Calculated properties

Compound; Space group; System; Theory; Remark; Result; experiment
Ti6Ni7Ga16; Fm-3m; -; r2SCAN meta-GGA; -; "free-carrier plasma frequency 2.0 eV; rms Fermi velocity √⟨v_F²⟩ 0.25 ×10⁶ m/s; N(E_F) for both spins 0.32 per eV per atom; electron-phonon coupling strength 0.33; transport electron-phonon coupling constant 0.32; phonon energy at which the cumulative transport electron-phonon coupling reaches half its total 11 meV"; -
BiSO (100); #139; t_film = 7.8 Å; r2SCAN meta-GGA; -; "nearest-neighbor distance averaged over all atoms 2.104 Å; height difference between the highest and lowest nuclei in the film 5.902 Å; min. internuclear distance 2.064 Å"; -
AlGa2P2Sb; #119; -; TM; -; electron band mass 0.14 m0; -
HgBa2S5; #62; -; DFT (PBE); -; mean atomic volume 28.6 Å³/atom; volume = 27.67 Å³/atom (293 K, diffraction)
sodium yttrium oxide (NaYO2); #15; -; HSE06 hybrid DFT; -; calculated E_gap 5.96 eV; -
CuPtNb (11-20); #187; t_film = 4.3 Å; r2SCAN+SOC; doubtful: it includes the strain energy of another functional's geometry; surface formation energy 2.17 J/m^2; -
SnPbSSe; #10; -0.8% biaxial strain parallel to (010); HSE06 hybrid DFT; -; calculated E_gap 0.00 eV; -
AgCuHfSe3; Cmcm; -; r2SCAN-L; doubtful: it includes the strain energy of another functional's geometry; E_f -0.73 eV/atom; -
IrCoAgF6; #163; -; r2SCAN+U; -; "hole eff. mass (ab plane) 8.7 m0; hole effective mass along [001] 6.6 m0"; -
melt-quenched amorphous Si23.1Al7.3Ge4.1O65.5; -; -; r2SCAN with HSE06's shift; a learned potential made the glass; "calculated Tauc-plot optical bandgap 6.186 eV; refractive index (633 nm) 1.513"; -
ScRuCo2C; P4/mmm; -; DFT (PBEsol); -; "mean density of states in a window of roughly ±0.4 eV centred on E_F 0.549 states/eV per atom; spin polarization ratio near the Fermi energy -22.88 %; largest atomic spin magnetic moment 0.513 μ_B"; -
AgPd2Mn; #123; -; r2SCAN meta-GGA; -; "shear modulus G 44.5 GPa; Young's modulus of elasticity 120 GPa; Poisson's coefficient ν 0.35; calculated density 10.1 g/cm^3; K 137 GPa; A^U 1.9"; -
magnesium cobalt sulfide (MgCo2S4); #227; (210)-oriented surface, nonmagnetic calculation; r2SCAN meta-GGA; may be polar; surface formation energy 1.10 J/m^2; -
WTeSe; #164; -; HSE06 hybrid DFT; -; calculated E_gap 1.14 eV; -
Ir7Mg4Ge6; #229; -; r2SCAN meta-GGA; -; mean atomic volume 15.6 Å³/atom; -
CuIr3Zr2Si4; #115; +2% biaxial strain parallel to (001); optPBE-vdW; -; "mean density of states in a window of roughly ±0.2 eV centred on E_F 0.500 states/eV per atom; mean in-plane stress σ_∥ (positive = tensile) 2.070 GPa"; -